* Sb4S3Se2Te in P3m1, No. 156, +1.5% strain along [1-100], no Poisson relaxation: GW (G0W0@HSE06) calculated band gap 0.71 eV
* ZnAgHfMg in F-43m, No. 216: LDA calculated band gap 0.00 eV
* Ni9Pt2Mn(0001) in P-3m1, No. 164, 12.4 Å thick layer: PBEsol calculated band gap 0.00 eV
* UO3 in P4/mbm, No. 127: HSE06 calculated band gap 3.71 eV [experiment: UO3 (Pm-3m): band gap 2.17 eV (experimental value quoted from Idriss)]